Simulation summary

crystal & space group & system & theory & average volume per atom [Å³/atom] & experiment \\
\hline
U4Os7Ge6 & Im-3m & - & DFT-PBE & 17.1 & - \\
AlB2-type TiB$_{2}$ & - & -1.2% uniaxial strain along [1-100] & PET-MAD-S 1.6 (machine-learned potential) & 8.5 & unstrained TiB2 (P6/mmm): volume 8.59 Å³/atom (diffraction) \\
Hg$_{3}$ScOF$_{7}$ & No. 156 & - & r²SCAN+D4 & 14.9 & - \\
TiSiC$_{2}$ & No. 115 & -3% biaxial strain in the (110) plane & MACE-MPA-0 (machine-learned potential) & 11.6 & - \\
RbCeTe2 & R-3m & - & DFT (r2SCAN) & 40.7 & volume 39.57 Å³/atom (diffraction) \\
GeW$_{3}$O$_{8}$ & No. 156 & - & DFT (r2SCAN) & 10.5 & - \\
CaBN & Cmcm & - & DFT (r2SCAN) & 12.6 & - \\
La2Se2S & P-3m1 & - & DFT (r2SCAN) & 28.9 & - \\
CrOF2 & C2/c & - & r²SCAN+rVV10 & 10.9 & - \\
SbC2H2I3 & P4/mmm & - & r²SCAN+rVV10 & 26.8 & - \\
ThCuSn & No. 109 & - & DFT-PBE & 24.1 & - \\
ordered In$_{0.75}$Ga$_{0.25}$Sb & No. 215 & - & PET-OMAD-S (machine-learned potential) & 33.0 & - \\